Computed values

Compound, Space group, Theory, Energy of Mn²⁺'s emission [eV]
MgZrF6, R-3, "a hybrid's calculation of manganese's light (HSE06 ΔSCF on r²SCAN+U's structure, scaled to measurement)", 2.17
Mg3Si4O10(OH)2, P-1, "a hybrid's calculation of manganese's light (HSE06 ΔSCF on r²SCAN+U's structure, scaled to measurement)", 1.55
CdZn2S3, Cmc21, "a hybrid's calculation of manganese's light (HSE06 ΔSCF on r²SCAN+U's structure, scaled to measurement)", 2.204